Calculated properties

BaLaAgSeS₂ (No. 63) by r2SCAN+rVV10 → calculated smallest direct gap 2.23 eV
HgThCl₆ (No. 148) by HSE06 → calculated smallest direct gap 3.99 eV, calculated E_gap with SO coupling 3.97 eV, calculated direct band gap with SOC 3.97 eV
KPaGeO₅ (No. 15) by HSE06 → calculated smallest direct gap 5.32 eV, calculated E_gap with SO coupling 4.96 eV, calculated direct band gap with SOC 4.96 eV
Ti2(PO4)2(SO4) (Cc) by r2SCAN → calculated smallest direct gap 3.15 eV
antiperovskite Sr₃SnO by r2SCAN → calculated smallest direct gap 0.05 eV
BaGa(BO₃)F₂ (No. 176) by GW (G0W0 from r2SCAN) → calculated smallest direct gap 9.02 eV, quasiparticle renormalization factor Z at the VBM 0.80, quasi-particle pole strength at the conduction band bottom 0.86, calculated E_gap with SO coupling 8.61 eV, calculated direct band gap with SOC 9.00 eV
CaPr₂BeO₅ (No. 33) by HSE06 (remark: 4f levels left out) → calculated smallest direct gap 5.51 eV
MgAl₂SiP₄ (No. 31) by HSE06 → calculated smallest direct gap 2.69 eV
BiFe(SeO₃)₃ (No. 19) by r2SCAN+U → calculated smallest direct gap 2.74 eV, calculated E_gap with SO coupling 2.69 eV
K₂CrBr₄ (No. 123) by HSE06 → calculated smallest direct gap 4.23 eV
Sc₂OI₃ (No. 12) by HSE06 → calculated smallest direct gap 1.27 eV, calculated E_gap with SO coupling 0.84 eV, calculated direct band gap with SOC 1.27 eV
chalcopyrite AgGaSe₂ by HSE06 → calculated smallest direct gap 1.40 eV, calculated E_gap with SO coupling 1.34 eV; vs experiment: band gap = 1.8 eV (chalcopyrite, 298 K), band gap = 1.83 eV
FrAg₃O₂ (No. 164) by HSE06 → calculated smallest direct gap 2.70 eV, calculated E_gap with SO coupling 2.46 eV, calculated direct band gap with SOC 2.67 eV
Cs2Au2SnS4 (Fddd) by HSE06 → calculated smallest direct gap 3.09 eV, calculated E_gap with SO coupling 2.86 eV
C₁₃H₉N₃O (No. 9) by HSE06 → calculated smallest direct gap 2.36 eV, calculated E_gap with SO coupling 2.33 eV
Cs₂RbF₃ (No. 139) by HSE06 → calculated smallest direct gap 7.48 eV, calculated E_gap with SO coupling 7.18 eV